Simulation summary

We ran DFT (r2SCAN) on tetragonal Ca₂Ni₃AgSb₄ (P-4m2) and found that its Ca 3d projected DOS at the Fermi level (states/eV per Ca atom) is 0.18, its Ni 3d projected DOS at the Fermi level (states/eV per Ni atom) is 0.52, its Ag 4d projected DOS at the Fermi level (states/eV per Ag atom) is 0.071, its Sb 5s projected DOS at the Fermi level (states/eV per Sb atom) is 0.037 and its Sb 5p projected DOS at the Fermi level (states/eV per Sb atom) is 0.33.

When rhombohedral Eu₃MnO₆ (R-3) is calculated with r2SCAN+U, the Eu 5d projected DOS at the Fermi level (states/eV per Eu atom) is 0.038, the Eu 4f projected DOS at the Fermi level (states/eV per Eu atom) is 2.54, the Mn 3d projected DOS at the Fermi level (states/eV per Mn atom) is 0.038 and the O 2p projected DOS at the Fermi level (states/eV per O atom) is 0.069.

We ran DFT (r2SCAN) on rhombohedral Ra₄ZrRu₃O₁₂ (R-3m) and found that its distance to the convex hull is 0.0 meV per atom, its cohesive energy of the solid is 5.61 eV atom⁻¹, its volumetric mass density is 8.45 g cm⁻³ and its heat of formation with spin-orbit effects included is -2.381 eV atom⁻¹.

When Ti₂GeC MAX phase is calculated with B3LYP, the Debye temperature TD is 590 K. In the lab, it shows a Debye temperature of 625 K (211 MAX phase, calorimetric).

We ran DFT (r2SCAN) on monoclinic NaGaUO₅ (C2/c) and found that its magnitude of the Ga quadrupole coupling constant is 10.2 MHz, its maximum gallium nuclear quadrupole resonance (NQR) frequency is 5.69 MHz, its principal EFG component Vzz at the U site is -8.19 ×10²¹ V/m² and its electric field gradient asymmetry η at the uranium nucleus is 0.84.

When hexagonal SrMgZn (P-62m) is calculated with DFT (r2SCAN), the Sr 4d projected DOS at the Fermi level (states/eV per Sr atom) is 1.02 and the Zn 3d projected DOS at the Fermi level (states/eV per Zn atom) is 0.004.

When hole carriers in rhombohedral NaNdS₂ (R-3m) is calculated with hybrid DFT (HSE06), the maximum PF/τ at 300 K is 17 ×10¹⁰ W/(m K² s), the maximum PF/τ at 600 K is 46 ×10¹⁰ W/(m K² s) and the maximum PF/τ at 900 K is 72 ×10¹⁰ W/(m K² s).

We ran DFT (r2SCAN) on monoclinic KCO₂N₅ (P2₁/c) and found that its electron effective mass at 4° from the a axis is 7.3 m₀ and its electron effective mass me* at 4° from the (001) normal is 32 m₀.

We ran HSE06+SOC on marcasite-type CoAs₂ and found that its intrinsic conductivity per unit relaxation time (σ/τ) at T = 300 K is 330 ×10¹⁸ per Ω m s, its intrinsic conductivity per unit relaxation time (σ/τ) at T = 600 K is 330 ×10¹⁸ per Ω m s and its intrinsic conductivity per unit relaxation time (σ/τ) at T = 900 K is 340 ×10¹⁸ per Ω m s.

We ran r2SCAN+rVV10 with HSE06 band edges on a native Mg interstitial (Mgᵢ) in orthorhombic ordered Mg₀.₅Zn₀.₅Se (Pmc2₁) (in the growth regime where the defect forms most readily) (remark: further charges may be stable) and found that its energy of formation for net charge +2 with the electron chemical potential at the VBM is -1.66 eV.

When trigonal RbNiIO₆ (P312) is calculated with DFT (r2SCAN), the distance to the convex hull is 3 meV per atom, the cohesive energy of the solid is 3.49 eV atom⁻¹, the volumetric mass density is 4.44 g cm⁻³ and the heat of formation with spin-orbit effects included is -0.848 eV atom⁻¹.

We ran r2SCAN+rVV10 on CuAu(101) on CuAl2-structured Mo₂B(101) and found that its interfacial cleavage energy is 3.44 J/m2, its W_adh (upper limit 2 × metal surface energy) is 2.81 J/m2, its contact angle is 0 deg and its metal–substrate distance is 1.85 angstrom.

When Cu2BCl6 (Ibam) is calculated with r2SCAN+U+rVV10, the D(EF) is 0.12 per eV per atom.

When LiGe (I41/a) is calculated with r2SCAN+SOC (remark: The undoped crystal's own electrons and holes change the coefficient by 10 μV/K or more up to 10²⁰ per cm³ at 300 K, up to 10²⁰ at 600 K and up to 10²⁰ at 900 K, and the second set's often at heavier doping and lower temperature too. Those values, of which some even have their sign reversed, hang on the overlap, and on giving electrons and holes the same relaxation time. r2SCAN can close a real gap. HSE06 gives these bands no gap), the intrinsic a-axis thermopower at 300 K is -5 μV/K, the intrinsic a-axis thermopower at 600 K is -3 μV/K, the intrinsic a-axis thermopower at 900 K is 4 μV/K, the Seebeck coefficient Sc of the undoped material at 300 K is 2 μV/K, the Seebeck coefficient Sc of the undoped material at 600 K is -1 μV/K and the Seebeck coefficient Sc of the undoped material at 900 K is -1 μV/K.

When monoclinic Sc₈RhAu₂ (C2/m) is calculated with DFT (r2SCAN), the ωp is 1.36 eV, the √⟨v_F²⟩ is 2.00 ×10⁵ m/s, the λ × ρ0 is 57.2 ×10⁻¹⁶ Ω m², the smallest principal plasma frequency is 1.29 eV, the maximum plasma frequency is 1.47 eV and the best-axis ρλ is 52.1 ×10⁻¹⁶ Ω m².

When tetragonal ordered Mg₀.₂Zn₀.₈Te (I-4) (temperature: 300) is calculated with r2SCAN+rVV10, the phonon thermal conductivity along the c axis at 300 K from r2SCAN Boltzmann transport calculations is 13.96 W/(m K).

When KAgCeCl6 (P-31c) is calculated with r2SCAN+rVV10, the distance to the convex hull is 28 meV per atom, the cohesive energy of the solid is 3.75 eV atom⁻¹ and the volumetric mass density is 3.05 g cm⁻³.

When tetragonal Cu₂FeGeTe₄ (I-42m) is calculated with r2SCAN+rVV10, the pressure coefficient of the band gap dE_g/dP is 5.3 meV/GPa, the theoretical hydrostatic deformation potential of the gap (dE_g/dlnV) is -0.30 eV, the logarithmic volume derivative of the magnetic moment is 0.25 and the bulk modulus B is 57.1 GPa.

We ran r2SCAN+U on orthorhombic SrMnO₂I (Cmcm) and found that its theoretical E_gap is 2.55 eV.

When monoclinic SnSbTeSe₂ (P2₁/m) is calculated with r2SCAN+rVV10, the principal EFG component Vzz at the Sn site is -4.40 ×10²¹ V/m², the electric field gradient asymmetry η at the tin nucleus is 0.95, the principal EFG component Vzz at the Sb site is 2.13 ×10²¹ V/m², the electric field gradient asymmetry η at the antimony nucleus is 0.16, the magnitude of the Sb quadrupole coupling constant is 27.9 MHz and the maximum antimony nuclear quadrupole resonance (NQR) frequency is 8.34 MHz.

When monoclinic Cs₃AgCa₂F₉ (C2/m) is calculated with hybrid DFT (HSE06), the theoretical E_gap is 2.61 eV.

We ran r2SCAN with HSE06 band edges on a ScNiSi/β-Ga₂O₃(100) stack (remark: this method failed its lab check) and found that its electron Schottky barrier is -0.08 eV and its hole Schottky barrier is 4.27 eV.

When a C substitutional on Bi (C(Bi)) in cubic La₃Cu₃Bi₄ (I-43d) is calculated with r2SCAN+rVV10 with HSE06 band edges, the E(0/-1) - E_VBM is 0.01 eV and the E_CBM - E(0/-1) is 0.52 eV.

We ran G0W0 with the Bethe-Salpeter equation (from r2SCAN) on triclinic C₁₁H₁₅BF₂ (P-1) and found that its G0W0-BSE energy of the first direct exciton is 4.44 eV, its theoretical exciton binding energy Eb accounted for in the optical band gap is 1.68 eV and its S1 exciton binding energy on the G₀W₀ band structure is 1.68 eV.

We ran r2SCAN+rVV10 on trigonal Cs₃Sb₂Br₉ (P-3m1) and found that its K0 is 16 GPa. Measurements on it find a bulk modulus of 13.1 GPa (trigonal layered halide perovskite, powder, high-pressure synchrotron XRD).

We ran DFT (r2SCAN) on Ca2GaGeN (P21/m) (at 300 K) and found that its a-axis phonon thermal conductivity κph is 4.0 W/(m K), its LTC along the b-axis is 4.5 W/(m K) and its lattice thermal conductivity along [001] is 2.2 W/(m K).

We ran r2SCAN+DMFT at 600 K with a fixed double counting on murashkoite (FeP) (double counting: fixed, kelvin: 600) and found that its magnetic-ion contribution to the states at the poorer edge of the DMFT gap (0 if there is no gap or a wide band sets it) is 0.00 %.

When a Pd substitutional on Ni (Pd(Ni)) (site 1 of 2) in tetragonal PtNi₂Cu₃Al₆ (P4mm) (1/8 substitution) is calculated with DFT (PBEsol), the density of states within about 0.4 eV of the Fermi energy is 0.260 states/eV per atom.

We ran SCAN on hexagonal La₂O₃ and found that its E_form is -3.73 eV atom⁻¹. Experimentally, La2O3 (P-3m1) has a formation enthalpy of -1793 kJ/mol (trigonal).

We ran DFT (r2SCAN) on Rb2NaYbF6 (R-3) and found that its theoretical E_gap is 1.21 eV.

When ScZr2AgN (P4/mmm) is calculated with DFT (r2SCAN), the reflectivity at 450 nm is 55 %, the reflectivity at 550 nm is 50 %, the reflectivity at 633 nm is 46 % and the reflectivity at 650 nm is 47 %.

We ran hybrid DFT (HSE06) on tetragonal TaOF₃ (I4/m) and found that its theoretical min. direct gap is 5.84 eV.